Simulation summary

* VZr₂Sb (space group P4/mmm): DFT (r2SCAN) calculated density 7.331 g cm⁻³, average nearest-neighbor distance ⟨d_NN⟩ 2.972 Å, a 3.610 Å, lattice constant c 6.172 Å, ⟨d⟩ from the V site to its 10 NNs 2.986 Å
* C15 Fe₂Hf (space group Fd3̄m), (110) slab, terminated by Fe over HfFe and, on the other side, terminated by HfFe over Fe: DFT (r2SCAN) average surface energy of the two slab faces 2.71 J/m2, directionally averaged mean tensile surface stress f 1.5 N/m
* LaFeO₃(100) with a GaAs(110) overlayer: r2SCAN+rVV10 with HSE06 band edges valence band offset of GaAs with respect to LaFeO₃ 2.65 eV, conduction band offset of GaAs with respect to LaFeO₃ 0.30 eV
* Y2Au on AlGaAs2(001): r2SCAN with HSE06 band edges (remark: this method failed its lab check) n-type barrier height 0.43 eV, p-type barrier height 1.31 eV
* barium gallate (space group P6₃22), positive charge carriers (holes): r2SCAN + SOC (remark: The holes are so heavy that they may hop rather than move in bands, which the calculation assumes) thermoelectric power at 300 K and a carrier density of 1e+18 cm⁻³ 825 μV/K, thermoelectric power at 300 K and a carrier density of 1e+19 cm⁻³ 627 μV/K, thermoelectric power at 300 K and a carrier density of 1e+20 cm⁻³ 429 μV/K, thermoelectric power at 300 K and a carrier density of 1e+21 cm⁻³ 233 μV/K
* monoclinic zirconia, F–Al defect pair (Fᵢ–Al(Zr)): hybrid DFT (HSE06) (remark: Al_Zr–F_i(0) can rearrange into a lower defect; Al_Zr–F_i can rearrange into a lower defect; the host may rearrange around F_i(0); F_i can rearrange into a lower defect) E_b for neutral defects (isolated defects minus complex) 2.02 eV
* hcp Al (space group P63/mmc): r2SCAN+D3(BJ)-ATM V/N 15.8 Å³/atom; vs experimental value: Al (Fm-3m): volume 16.41 Å³/atom (diffraction)
* rhodium triarsenide (space group Im3̄): DFT (PBE) second-order elastic constant C33 221 GPa, second-order elastic constant C44 69.5 GPa, second-order elastic constant C66 69.5 GPa
* In₂Hf₅ (space group C2/m): DFT (r2SCAN) reflectance at 450 nm 50 %, reflectance at 550 nm 51 %, reflectance at 633 nm 53 %, reflectance at 650 nm 54 %
* Mn8Ir (space group I4/mmm): DFT (r2SCAN) calculated density 8.15 g cm⁻³, formation energy with respect to competing phases 23 meV per atom, E_coh per atom 3.80 eV/atom, electronic DOS g(E_F) 0.60 per eV per atom
* Sn₆Ag₄AuCo (space group P3̄m1), in the CoAuCu₄Sn₆ lattice: SG4 electronic density of states near the Fermi level (within about 0.4 eV) 0.402 states/eV per atom
* Ba₅As₂O₂ (space group Ima2): r2SCAN+rVV10 and r2SCAN elastic stiffness constant C11 62.4 GPa, elastic stiffness constant C12 37.2 GPa, elastic stiffness constant C13 31.1 GPa, elastic stiffness constant C22 60.8 GPa, elastic stiffness constant C23 32.0 GPa, elastic stiffness constant C33 64.0 GPa
* WTa₃ (space group Pm3̄n), (111) slab: DFT (r2SCAN) work function 3.95 eV
* LaAl(BO3)2 (space group R-3): r2SCAN shifted to the HSE06 gap direct absorption onset at α = 1 μm⁻¹ 7.17 eV, calculated onset–gap separation (E_onset − E_gap) 0.08 eV, direct absorption onset at α = 10 μm⁻¹ 7.41 eV, coefficient of direct absorption for 589 nm light 0.00 per μm, photovoltaic efficiency limit of a 0.5 μm film from direct optical transitions 0.0 %
* Cr₅B₂P (space group I4/mcm): DFT (r2SCAN) ε″(633 nm) 25
* NiCoCm₂O₆ (space group R3̄): hybrid DFT (HSE06) calculated lowest direct bandgap 1.94 eV, calculated SOC-corrected band gap 1.23 eV
* MnBiBa₂S₅ (space group Cmc2₁): r2SCAN+rVV10 vibrational free energy F_vib at T = 50 K 28 meV per atom, vibrational free energy F_vib at T = 100 K 23 meV per atom, vibrational free energy F_vib at T = 298 K -34 meV per atom, vibrational free energy F_vib at T = 600 K -180 meV per atom, vibrational free energy F_vib at T = 1000 K -432 meV per atom
* Ba2GaSnP (space group P21/m), at 300 K: r2SCAN+rVV10 v_median of heat carriers along the axis of largest κ 1.3 km s⁻¹, median relaxation time τ of the heat carriers in the direction of maximum thermal conductivity 14 ps
* La₂Si₃ (space group Imm2): hybrid DFT (HSE06) electronic density of states near the Fermi level (within about 0.2 eV) 0.280 states/eV per atom
* Bi₃LuO₆ (space group R3̄): DFT (r2SCAN) shear elastic modulus 35 GPa, Young's modulus 87 GPa
* HfCrAgS₄ (space group Imma): DFT (r2SCAN) band gap pressure coefficient -32.5 meV/GPa, calculated volumetric deformation potential of the energy gap 2.64 eV, calculated direct band gap deformation potential ∂E_g,dir/∂ln V 2.64 eV, logarithmic volume derivative of the magnetic moment 0.43, modulus of hydrostatic compression 81.2 GPa
* Mg2ZrCu (space group I4/mmm): DFT (r2SCAN) elastic stiffness constant C11 111 GPa, elastic stiffness constant C12 56.7 GPa, elastic stiffness constant C13 53.5 GPa, elastic stiffness constant C33 96.7 GPa, elastic stiffness constant C44 55.0 GPa, elastic stiffness constant C66 50.5 GPa
* 2H-copper indium oxide (space group P6₃/mmc), Cr substitutional on Cu, defect formation energy minimized over growth conditions: r2SCAN with HSE06 band edges defect formation energy with E_F halfway between the VBM and CBM 3.36 eV
* MoSrF₅ (space group C2/c): r2SCAN+U conduction-band effective mass at 11° from the normal to the (001) plane 0.96 m₀, electron mass parallel to the b-axis 25 m₀, electron m* at 11° relative to the a axis 36 m₀
* Ti5RhIr6 (space group Immm): DFT (r2SCAN) average atomic basin volume of titanium from Bader analysis 8.6 Å³, average atomic basin volume of rhodium from Bader analysis 15.4 Å³, average atomic basin volume of iridium from Bader analysis 19.6 Å³
* BeZnS2 (space group I-42d): PET-MAD-S 1.6 (machine-learned potential) bulk modulus K 83 GPa
* InBiS₂ (space group C2/c): r2SCAN + SOC (remark: The undoped crystal's own electrons and holes change the coefficient by 10 μV/K or more up to 10²¹ per cm³ at 300 K, up to 10²¹ at 600 K and up to 10²¹ at 900 K, and the second set's often at heavier doping and lower temperature too. Those values, of which some even have their sign reversed, hang on the overlap, and on giving electrons and holes the same relaxation time. r2SCAN can close a real gap. HSE06 gives these bands no gap) intrinsic Seebeck coefficient along the least conductive principal axis at 900 K -28 μV/K
* ZrHf₃As₄O₂ (space group Amm2): vdW-DF3-opt1 electronic density of states near the Fermi level (within about 0.2 eV) 0.144 states/eV per atom
* GeSiSe₄ (space group Aea2): r2SCAN+rVV10 calculated VBM–CBM gap 1.89 eV
* GaBaGeH (space group P3m1): r2SCAN + SOC (remark: The undoped crystal's own electrons and holes change the coefficient by 10 μV/K or more up to 10¹⁸ per cm³ at 600 K and up to 10¹⁹ at 900 K, and the second set's often at heavier doping and lower temperature too. Those values, of which some even have their sign reversed, hang on the gap, and on giving electrons and holes the same relaxation time. r2SCAN usually makes a gap too narrow. HSE06 gives these bands a gap of 0.81 eV) electrical conductivity per relaxation time σ/τ of the undoped material at 300 K 6.4e-05 ×10¹⁸ per Ω m s, electrical conductivity per relaxation time σ/τ of the undoped material at 600 K 0.026 ×10¹⁸ per Ω m s, electrical conductivity per relaxation time σ/τ of the undoped material at 900 K 0.27 ×10¹⁸ per Ω m s
* Rb₂VO₈P₂ (space group Pnma): r2SCAN+U electron DOS effective mass 6.5 m₀, N_c at 300 K 4.2e+20 cm^-3, energy difference from the first conduction band to the next with the same spin 0.00 eV, energy offset to the CBM of the other spin channel 0.71 eV, hole effective mass m_h* 14 m₀, DOS effective mass m*_DOS (holes) 8.0 m₀
* In₂AuY (space group I4/mmm): the Boltzmann equation for a metal (on r2SCAN's electron-phonon coupling, with PBEsol's spin-orbit correction) r2SCAN electron mean free path at 300 K, including any spin-orbit correction 9.0 nm, r2SCAN electron-phonon resistivity at 300 K, SOC-corrected where applicable 20.43 μΩ-cm, r2SCAN resistivity of a square wire of width 8 nm at 300 K, including any spin-orbit correction 34.3 μΩ-cm, Drude relaxation time at 300 K (r2SCAN, with any spin-orbit correction) 9.9 fs, resistivity anisotropy ρ_max/ρ_min 1.90, electrical resistivity due to phonon scattering at 300 K along the least resistive direction 17.21 μΩ-cm